With DFT (PBE), we obtain for YAgGe (space group P-62m, No. 189) an average volume per atom of 21 Å^3/atom.
With r2SCAN+rVV10, we obtain for RbB2F7 (space group P-1) an average volume per atom of 13 Å^3/atom.
With SevenNet-l3i5+D3(BJ) (machine-learned potential), we obtain for KYS2 (space group R-3m, No. 166) (+0.75% (0001) biaxial strain) an average volume per atom of 25 Å^3/atom. In the lab, unstrained KYS2 (R-3m) shows a volume of 25.54 Å³/atom (293 K, diffraction).
With DFT (r2SCAN), we obtain for Zr4PdZn (space group I422) an average volume per atom of 20 Å^3/atom.
Calculations on Heusler ScPd2Sn with DFT (r2SCAN) yield an average volume per atom of 18 Å^3/atom. As measured, it has a volume of 17.19 Å³/atom (diffraction).
With DFT (PBEsol), we obtain for RuMo (space group R-3m, No. 166) an average volume per atom of 14 Å^3/atom.
With DFT (r2SCAN), we obtain for Ta3Sb2 (space group R-3m, No. 166) an average volume per atom of 21 Å^3/atom.
Calculations on strontium hexafluorozirconate (SrZrF6) (space group Fm-3m, No. 225) with DFT (r2SCAN) yield an average volume per atom of 22 Å^3/atom.
With DFT (PBEsol), we obtain for 3R-silver indium oxide (under 8 GPa pressure) an average volume per atom of 14 Å^3/atom. As measured, AgInO2 (R-3m) at ambient pressure has a volume of 14.63 Å³/atom (diffraction).
Calculations on orthorhombic tridymite (SiO2) (space group C2221) (+2.4% biaxial strain in the (001) plane) with Tersoff (force field) yield an average volume per atom of 16 Å^3/atom. In the lab, unstrained SiO2 (C2221) shows a volume of 15.08 Å³/atom (diffraction).
Calculations on CaZnPCl (space group P63mc, No. 186) with hybrid DFT (HSE06) yield an average volume per atom of 23 Å^3/atom.
Calculations on Li2TiF6 (space group P-31m) with DFT (r2SCAN) yield an average volume per atom of 10 Å^3/atom. In the lab, Li2TiF6 (P42/mnm) shows a volume of 10.64 Å³/atom (diffraction).
Calculations on LaRuB (space group P4/nmm, No. 129) (non-spin-polarized) with DFT (PBE) yield an average volume per atom of 21 Å^3/atom.
Calculations on Na2FeIO6 (space group R-3) with DFT (r2SCAN) yield an average volume per atom of 11 Å^3/atom.
With DFT (r2SCAN), we obtain for face-centered cubic elemental lithium an average volume per atom of 21 Å^3/atom. Experiment gives Li (Fm-3m) a volume of 21.35 Å³/atom (diffraction).
Calculations on gamma titanium monoaluminide (under 8 GPa pressure) with DFT (PBE) yield an average volume per atom of 15 Å^3/atom.